First-principles data

| compound | space group | system | lab value | theory | remark | result |
|---|---|---|---|---|---|---|
| Sr2HoCu2GaO7 | Ima2 | - | - | r2SCAN+U | - | max. spin moment in a sphere (excl. 4f moments) 0.59 μ_B; average spin splitting in the highest 1 eV of occupied states 0.007 eV; average spin splitting in the lowest 1 eV of unoccupied states 0.003 eV; E(best non-AM order) − E(best AM order) 0.0 meV per magnetic atom |
| α-calcium borohydride | Fddd | holes | - | HSE06 + spin-orbit coupling | - | maximum S²σ/τ at 300 K 14 ×10¹⁰ W/(m K² s); maximum S²σ/τ at 600 K 33 ×10¹⁰ W/(m K² s); maximum S²σ/τ at 900 K 43 ×10¹⁰ W/(m K² s) |
| Ti2Si5C7 | R3m | N_{C} (site 6 of 7), N doping level: 3.57% | - | r²SCAN | doubtful | total magnetization of the cell 0.250 μ_B; maximum local spin moment 0.038 μ_B |
| YCuTe2 | P3m1 | N on Te's site, site 1b at 1/3 2/3 0.75, in the growth that favours it most | - | r2SCAN+rVV10 with HSE06 band edges | - | defect formation energy at mid-gap 1.13 eV |
| (100)-oriented Zr8ON2 surface | C2/m | Zr termination above Zr3N | - | r²SCAN | - | outward shift δz of outer Zr atoms with respect to mid-slab -0.04 Å |
| SrMgPtGe2 | I-4m2 | (001) biaxial strain, ε = +0.75% | - | PET-MAD-S 1.6 (machine-learned potential) | - | elastic strain energy 0.782 meV atom⁻¹; avg. in-plane stress (+ = tension) 0.800 GPa |
| RbZnSb | P63/mmc | - | - | GGA-PBEsol | - | directional harmonic mean hole mass ⟨1/mh*⟩⁻¹ 0.083 mₑ; Voigt–Reuss–Hill shear modulus 19.34 GPa; polycrystalline Young's modulus (Hill) 47.26 GPa; elastic stiffness c11 82.55 GPa; elastic stiffness c12 25.74 GPa |
| RbKCo2Cl8 | P-1 | - | - | r2SCAN+U+rVV10 | - | density-of-states mass of conduction electrons 12 mₑ; effective conduction band density of states (300 K) 1.1e+21 per cm³; splitting between the lowest CB and the next like-spin CB 0.01 eV; effective hole mass 6.9 mₑ; density-of-states mass md* for holes 8.0 mₑ; effective density of states at the valence band edge at 300 K 5.7e+20 per cm³ |
| In2Si2O7(110) covered by NbP(103) | - | - | - | r2SCAN+rVV10 | - | minimum interfacial distance 2.17 Å; interfacial dipole shift 0.213 eV |
| CuRhO3 | Cmmm | - | - | r²SCAN | - | formation energy per atom -0.8 eV per atom |
| Sr2CaBN3 | P4/mmm | N_{B} | - | r2SCAN with HSE06 band edges | further charges may be stable | unpaired-electron count n_unp at a net charge of 0 0.00; unpaired-electron count n_unp at a net charge of -1 1 |
| SrCaTiNbO6 | F-43m | - | - | r2SCAN+U | - | average Sr Bader charge 1.63 e; average Ca Bader charge 1.65 e; average Ti Bader charge 2.25 e; average Nb Bader charge 2.66 e; average O Bader charge -1.37 e |
| P-3m1 Rb2PtC2(10-10) on P-3m1 La2O3(01-11) | - | - | - | r2SCAN+rVV10 | - | ideal work of separation 0.275 J/m2; minimum interfacial distance 2.76 Å; interfacial dipole shift -0.759 eV |
| YSe(100)/AlInAs2(001) [zincblende (100)] | - | - | - | r2SCAN+rVV10 with HSE06 band edges | this method failed a lab check: a barrier's change between two metals on one substrate | n-type SBH 0.20 eV; p-type SBH 1.20 eV |
| Ca2BiNbO6 | Cmc21 | 300 K | - | r²SCAN | - | median free path ℓ of the phonons that carry heat 6.8 nm; median group velocity of heat-carrying phonons 2.2 km/s; median lifetime of the phonons responsible for heat conduction 2.8 ps |
| C15 PuNi2 | - | - | - | HSE | doubtful: the cell is unstable against strain in DFT | elastic stiffness c11 187.4 GPa; elastic stiffness c12 97.94 GPa; elastic stiffness c44 -16.24 GPa |
| potassium tetrafluoroscandate (KScF4) | C2/m | - | - | r²SCAN | - | density-of-states mass of conduction electrons 7.5 mₑ; effective conduction band density of states (300 K) 5.2e+20 per cm³; splitting between the lowest and second-lowest conduction bands 0.25 eV; effective hole mass 17 mₑ; density-of-states mass md* for holes 20 mₑ; effective density of states at the valence band edge at 300 K 2.2e+21 per cm³ |
| Pt5AgSi | P4/mmm | - | - | r²SCAN | without LO-TO splitting | ω_max(Γ) 377 cm⁻¹ |
| MgMnBr4 | P2/m | - | - | r2SCAN+U+rVV10 | - | effective mass of electrons in the layer plane 1.4 mₑ; density-of-states mass of conduction electrons 5.4 mₑ; effective conduction band density of states (300 K) 3.1e+20 per cm³; splitting between the lowest CB and the next like-spin CB 0.47 eV; effective hole mass 1.7 mₑ; hole effective mass parallel to the layers 1.2 mₑ |
| cobalt pyrophosphate (Co2P2O7) | P-1 | - | - | r2SCAN+U shifted to the HSE06 gap | - | n(589 nm) at 22° from the a axis 1.73; refractive index (589 nm, 25° from c) 1.75; refractive index at 589 nm in a direction 23° from the b axis 1.76 |
| chalcopyrite copper gallium sulfide | - | - | - | r²SCAN | - | specific heat (300 K) 0.459 J/(g K) |
| ScTi4Pt5 | P4/mmm | - | - | r²SCAN | - | C11 348 GPa; C12 76.1 GPa; C13 147 GPa; C33 338 GPa; C44 101 GPa; C66 49.4 GPa |
| LiNbO3-type magnesium titanate | - | - | - | HSE | - | lowest optical phonon frequency at Γ (imaginary shown as negative) 248.6 cm⁻¹ |
| stannite CZTS | - | - | Cu2ZnSnS4 (I-4): volume = 20.02 Å³/atom (293 K, diffraction) | r²SCAN | - | average volume per atom 20 Å^3/atom |
| HfTaN | Pmn21 | keeping the HfZrN lattice | - | r²SCAN | - | N(E) within ~0.2 eV of EF 0.475 states/eV per atom; direction-averaged Drude plasma frequency 3.784 eV; ρ0λ averaged over transport directions 15.18 10⁻¹⁶ Ω m² |
| YSi3/a-HfO2 gate stack | - | - | - | r²SCAN | a learned potential made the glass; this method failed a lab check: effective work function on HfO₂ | effective metal work function 3.53 eV |
| Fe7Ge3S13 | Cc | - | - | r²SCAN | - | bulk elastic modulus 38 GPa |
| Zr(0001)/BiOCl(001) | - | - | - | r2SCAN+rVV10 with HSE06 band edges | this method failed a lab check: a barrier's change between two metals on one substrate | p-type SBH 1.85 eV |
| Zr3C2O | C2/m | - | - | r²SCAN | - | absorption cross section per unit volume of a small sphere in water from 400 to 700 nm 29 μm²/μm³; absorption cross section per unit volume of a small sphere in water from 700 to 1350 nm 6.1 μm²/μm³ |
| Au(AsF6)2 | P-1 | - | - | r2SCAN+rVV10 | - | energy above the ground-state hull 0.0 meV atom⁻¹; atomization energy per atom 3.40 eV per atom; density 4.90 g/cc; formation enthalpy with spin-orbit coupling -2.025 eV per atom |
| LaIrGe2 | Cmcm | - | - | r²SCAN | - | real part of the dielectric function at 633 nm 0.03; absorptive part ε2 of the complex permittivity for 633 nm light 15 |
| Hf3ZrSi2 | Fmm2 | - | - | r²SCAN | - | occupation n_5d per Hf atom 3.1; centroid of the occupied Hf 5d PDOS (EF = 0) -1.64 eV; occupation n_4d per Zr atom 3.1; centroid of the occupied Zr 4d PDOS (EF = 0) -1.61 eV; occupation n_3p per Si atom 3.0; centroid of the occupied Si 3p PDOS (EF = 0) -3.19 eV |